compound & symmetry & expt. & functional & remark & Pugh's ductility index (B/G) & compressional wave velocity [km/s] & speed of sound (transverse waves) [km/s] & Debye-averaged speed of sound [km/s] & θ_Debye [K] & minimum lattice contribution to the thermal conductivity [W/mK] \\
\hline
tetragonal La2AlSi2 (lanthanum aluminum silicide) & P4/mbm & - & DFT (r2SCAN) & metallic, and in good metals electrons carry most of the heat & 1.43 & 5.06 & 3.04 & 3.37 & 349 & 0.75 \\
tavorite-type LVPF & - & - & r2SCAN+U & - & 1.62 & 7.01 & 4.08 & 4.53 & 608 & 1.7 \\
orthorhombic Mg-Pt compound Mg3Pt2 & Immm & - & DFT (r2SCAN) & metallic, and in good metals electrons carry most of the heat & 2.51 & 4.20 & 2.14 & 2.40 & 274 & 0.69 \\
tetragonal Ba-Cu-Al compound BaCu2Al9 & I41/amd & - & DFT (r2SCAN) & metallic, and in good metals electrons carry most of the heat & 2.11 & 5.61 & 3.02 & 3.38 & 387 & 0.96 \\
tetragonal molybdenum borosilicide & I4/mcm & Debye temperature = 515 K (polycrystal, calorimetric, relaxation calorimetry) & DFT (r2SCAN) & metallic, and in good metals electrons carry most of the heat & 1.84 & 7.50 & 4.21 & 4.69 & 600 & 1.6 \\
trigonal PbRhTeO6 & P-31c & - & DFT (r2SCAN) & - & 2.11 & 4.72 & 2.55 & 2.84 & 350 & 0.94 \\
rhombohedral Ca-Ni-Cu compound Ca3Ni8Cu & R-3m & - & DFT (r2SCAN) & metallic, and in good metals electrons carry most of the heat & 2.17 & 5.31 & 2.84 & 3.17 & 388 & 1.0 \\
triclinic C26H32Cd2N6O12 & P-1 & - & r2SCAN+rVV10 & - & 2.19 & 3.86 & 2.06 & 2.30 & 327 & 1.0 \\
tetragonal La5SnTe4 (lanthanum tin telluride) & I4/m & - & r2SCAN+rVV10 & metallic, and in good metals electrons carry most of the heat & 1.97 & 3.88 & 2.14 & 2.38 & 218 & 0.43 \\
monoclinic Cu2HgIn2S5 (copper mercury indium sulfide) & Cm & - & DFT (r2SCAN) & - & 2.91 & 4.33 & 2.10 & 2.36 & 250 & 0.60 \\
cubic Yb-Tl compound YbTl & Pm-3m & - & DFT (r2SCAN) & metallic, and in good metals electrons carry most of the heat & 2.00 & 2.59 & 1.42 & 1.58 & 156 & 0.33 \\
Mn6Ga5 & P63/mmc & - & DFT (r2SCAN) & metallic, and in good metals electrons carry most of the heat & 1.32 & 4.90 & 3.01 & 3.32 & 403 & 1.0 \\
tetragonal Mo-Mn compound Mo8Mn & I4/mmm & - & DFT (r2SCAN) & metallic, and in good metals electrons carry most of the heat & 2.17 & 6.26 & 3.35 & 3.74 & 447 & 1.2 \\
orthorhombic Zr-Rh-Cu compound Zr6RhCu5 & Cmmm & - & DFT (r2SCAN) & metallic, and in good metals electrons carry most of the heat & 3.74 & 4.80 & 2.13 & 2.40 & 276 & 0.75 \\
monoclinic Cu3TaTeSe2S & Cm & - & DFT (r2SCAN) & - & 1.54 & 3.43 & 2.03 & 2.25 & 235 & 0.51 \\
triclinic Zn-Ga-Sn compound ZnGa6Sn & P-1 & - & DFT (r2SCAN) & metallic, and in good metals electrons carry most of the heat & 2.75 & 3.68 & 1.82 & 2.04 & 227 & 0.57 \\